First-principles data

PBEsol run on Y6Co13Cu5 (R-3m) finished: formation energy from the elements = -0.17 eV atom⁻¹
PET-OMat-S+D3(BJ) (machine-learned potential) run on InGa3Te3Se (P3m1, trigonal), biaxially strained by -1.5% in the (0001) plane finished: strain energy per atom = 3.595 meV per atom, ⟨σ∥⟩ (tension positive) = -1.329 GPa
HSE06 run on aragonite CaCO3 finished: calculated energy gap = 6.22 eV
r2SCAN+rVV10 run on B–N glass (76 at.% B and 24 at.% N, 2.865 g/cm3) (remark: a learned potential made the glass) finished: modulus of elasticity = 485.904 GPa, average CN = 4.883, avg. bond length = 1.688 Å, energy of formation ΔEf = -0.240 eV atom⁻¹, P = 7.271 GPa
r2SCAN run on SrRh(BO3)2 (R-3) finished: electric field gradient (EFG) Vzz at strontium nuclei = -7.53 ×10²¹ V/m², ηQ(Sr) = 0.00, size of the Sr NMR quadrupolar coupling CQ = 55.5 MHz, frequency of the uppermost Sr NQR line = 9.25 MHz, electric field gradient (EFG) Vzz at rhodium nuclei = 13.8 ×10²¹ V/m², ηQ(Rh) = 0.00
r2SCAN run on GdNbO4 (I41/a, tetragonal) finished: TN = 2.1 K, magnetic ordering temperature in the mean-field approximation = 3.2 K, Curie–Weiss θ = -3.2 K, bandwidth of the spin-wave dispersion = 0.23 meV, maximum magnon velocity = 0.097 km/s, lowest magnon velocity = 0.07 km/s [experiment: GdNbO4 (C2/c): Néel temperature = 1.67 K]
HSE06+BSE run on NaBrF2 (R-3m), -1.2% biaxial strain in the (0001) plane finished: EB of the lowest-lying direct exciton = 2.573 eV
PBEsol run on DyCo2Ge2 (I4/mmm, tetragonal) finished: formation energy from the elements = -0.67 eV atom⁻¹
r2SCAN+rVV10 run on TbCrO4 (I41/amd), (310) surface finished: work function = 5.16 eV
PBEsol run on FeCo5Ga4 (P4/mmm, tetragonal), biaxially strained by +1.6% in the (100) plane finished: net magnetic moment μ = 0.55 Bohr magnetons per atom
r2SCAN run on CaLaFe2Ge4 (P1, triclinic) finished: highest spin moment in any atom-centred sphere = 2.43 Bohr magnetons
r2SCAN run on Ti6PtSb2 (P-62m, hexagonal) finished: CIELAB lightness L* = 77, CIE 1976 a* coordinate = 4, yellowness (b*) = 3, CIELAB chroma = 5